DFT results

Crystal; Space group; System; Functional; Remark; Result; experiment
Sn6Te5Se; C2/m; -; r²SCAN+rVV10; -; "E above hull 15 meV per atom; cohesive energy (E_coh) 3.30 eV atom⁻¹; DOS at E_F 0.006 per eV per atom; unrenormalized Sommerfeld coefficient γ_0 0.17 mJ/(mol K²); ρ 6.41 g/cc; formation energy per atom including spin-orbit coupling -0.289 eV atom⁻¹"; -
ZrPd2P2; No. 164; -; PBEsol+DMFT; -; Sommerfeld constant 8.170 mJ/(mol K²); -
MgAg2Au8; C2/m; -; r²SCAN; -; "E above hull 2 meV per atom; cohesive energy (E_coh) 3.35 eV atom⁻¹; DOS at E_F 0.25 per eV per atom; unrenormalized Sommerfeld coefficient γ_0 6.5 mJ/(mol K²); ρ 15.76 g/cc; formation energy per atom including spin-orbit coupling -0.187 eV atom⁻¹"; -
lithium disilicate (Li2Si2O5); No. 37; -; r²SCAN; -; "C_v(50 K) 12.6 J/(mol K); C_v(100 K) 42.3 J/(mol K); C_v(200 K) 101.7 J/(mol K); C_v(298 K) 141.3 J/(mol K); C_v(600 K) 192.6 J/(mol K); C_v(1000 K) 211.5 J/(mol K)"; heat capacity = 144.7 J/(mol K) (powder, 298.15 K, adiabatic calorimetry)
β-YDS (Y2Si2O7); No. 12; -; r²SCAN; -; "average linear thermal expansion coefficient at room temperature 1.267 ppm/°C; overall Grueneisen parameter (T = 300 K) 0.255; heat capacity at constant pressure (300 K) 187.7 J/(mol K); 298.15 K entropy 181.5 J/(mol K)"; linear thermal expansion coefficient = 4 10⁻⁶/K (powder, 293.15 to 1473.15 K, high-temperature X-ray diffraction)
VWZn; No. 156; -; PBEsol+DMFT; -; Sommerfeld constant 6.771 mJ/(mol K²); -
CaEuPd4Tl2; No. 187; -; r²SCAN; -; "E above hull 12 meV per atom; cohesive energy (E_coh) 3.68 eV atom⁻¹; DOS at E_F 0.54 per eV per atom; unrenormalized Sommerfeld coefficient γ_0 10.16 mJ/(mol K²); ρ 9.94 g/cc; formation energy per atom including spin-orbit coupling -0.588 eV atom⁻¹"; -
HfZr2TiN; P4/mmm; -; r²SCAN; -; "E above hull 90 meV per atom; cohesive energy (E_coh) 6.22 eV atom⁻¹; DOS at E_F 0.58 per eV per atom; unrenormalized Sommerfeld coefficient γ_0 6.90 mJ/(mol K²); ρ 7.78 g/cc; formation energy per atom including spin-orbit coupling -0.782 eV atom⁻¹"; -
SrAg3Au; No. 107; -; r²SCAN; -; "E above hull 60 meV per atom; cohesive energy (E_coh) 3.05 eV atom⁻¹; DOS at E_F 0.41 per eV per atom; unrenormalized Sommerfeld coefficient γ_0 4.80 mJ/(mol K²); ρ 8.83 g/cc; formation energy per atom including spin-orbit coupling -0.286 eV atom⁻¹"; -
CeU3Np2S6; No. 12; -; r²SCAN; -; "E above hull 6 meV per atom; cohesive energy (E_coh) 5.86 eV atom⁻¹; DOS at E_F 0.69 per eV per atom; unrenormalized Sommerfeld coefficient γ_0 19.4 mJ/(mol K²); ρ 9.41 g/cc; formation energy per atom including spin-orbit coupling -1.919 eV atom⁻¹"; -
Ca2MgS3; No. 164; -; GGA-PBEsol; -; "heat capacity at constant pressure (300 K) 139.92 J/(mol K); 298.15 K entropy 163.68 J/(mol K); n_avg (long-wavelength limit, mean over directions) 2.317; linear birefringence (e-ray index minus o-ray index) 0.006"; -
Sc6Mg5Al; Cmmm; -; r²SCAN; -; "E above hull 1 meV per atom; cohesive energy (E_coh) 3.15 eV atom⁻¹; DOS at E_F 1.00 per eV per atom; unrenormalized Sommerfeld coefficient γ_0 28.2 mJ/(mol K²); ρ 2.58 g/cc"; -
SrPd2Au10; No. 69; -; r²SCAN; -; "E above hull 26 meV per atom; cohesive energy (E_coh) 3.65 eV atom⁻¹; DOS at E_F 0.29 per eV per atom; unrenormalized Sommerfeld coefficient γ_0 9.0 mJ/(mol K²); ρ 15.33 g/cc; formation energy per atom including spin-orbit coupling -0.250 eV atom⁻¹"; -
PdPtTe4; No. 10; -; r²SCAN+rVV10; -; "E above hull 1 meV per atom; cohesive energy (E_coh) 3.82 eV atom⁻¹; DOS at E_F 0.46 per eV per atom; unrenormalized Sommerfeld coefficient γ_0 6.48 mJ/(mol K²); ρ 9.10 g/cc; formation energy per atom including spin-orbit coupling -0.371 eV atom⁻¹"; -
LiEuLuS3; No. 12; -; r²SCAN; -; "E above hull 11 meV per atom; cohesive energy (E_coh) 5.03 eV atom⁻¹; DOS at E_F 0.23 per eV per atom; unrenormalized Sommerfeld coefficient γ_0 3.18 mJ/(mol K²); ρ 5.63 g/cc"; -
ZnRh2SiS6; No. 74; -; PET-MAD, harmonic, at constant volume, on a structure that the potential relaxed and DFT didn't; -; harmonic phonon heat capacity at 298 K calculated with a machine-learned potential 218 J/(mol K); -
melt-quenched amorphous Zn0.74Mg0.15Zr0.11O1.11; -; -; r²SCAN+rVV10; a learned potential made the glass; "phonon entropy S_ph (T = 300 K) 2.67 k_B per atom; zero-point energy per atom 60.4 meV per atom"; -
ThCF; C2/m; -; r²SCAN; -; "E above hull 0.0 meV per atom; cohesive energy (E_coh) 6.96 eV atom⁻¹; DOS at E_F 0.22 per eV per atom; unrenormalized Sommerfeld coefficient γ_0 1.53 mJ/(mol K²); ρ 9.30 g/cc; formation energy per atom including spin-orbit coupling -2.139 eV atom⁻¹"; -
Zr6In5Sn; No. 71; -; r²SCAN; -; "E above hull 32 meV per atom; cohesive energy (E_coh) 4.56 eV atom⁻¹; DOS at E_F 0.50 per eV per atom; unrenormalized Sommerfeld coefficient γ_0 14.3 mJ/(mol K²); ρ 7.80 g/cc; formation energy per atom including spin-orbit coupling -0.447 eV atom⁻¹"; -
Sm4MgGa6Al6; No. 229; -; r²SCAN, harmonic; -; "upper-to-lower edge frequency ratio of the lowest phonon band gap (r2SCAN, 1 if no gap) 1.41; zero-point energy (r2SCAN) 31.1 meV per atom; DFT (r2SCAN) vibrational entropy at T = 298 K 571 J/(mol K)"; -
chalcopyrite CuBSe2; -; -; GGA-PBEsol; -; "average linear thermal expansion coefficient at room temperature 7.921 ppm/°C; overall Grueneisen parameter (T = 300 K) 1.133; heat capacity at constant pressure (300 K) 85.44 J/(mol K); 298.15 K entropy 108.08 J/(mol K)"; -
Sc5Zr4Zn; No. 123; -; r²SCAN; -; "E above hull 56 meV per atom; cohesive energy (E_coh) 4.48 eV atom⁻¹; DOS at E_F 1.02 per eV per atom; unrenormalized Sommerfeld coefficient γ_0 24.0 mJ/(mol K²); ρ 4.79 g/cc"; -
cobalt diselenide (CoSe2); -; thin (001)-oriented layer, about 10 Å thick, with S for the outermost Se; PBEsol+DMFT; -; Sommerfeld constant 9.447 mJ/(mol K²); -
TaNiAu; No. 12; -; r²SCAN; -; "E above hull 34 meV per atom; cohesive energy (E_coh) 5.53 eV atom⁻¹; DOS at E_F 0.57 per eV per atom; unrenormalized Sommerfeld coefficient γ_0 4.02 mJ/(mol K²); ρ 16.07 g/cc; formation energy per atom including spin-orbit coupling -0.206 eV atom⁻¹"; -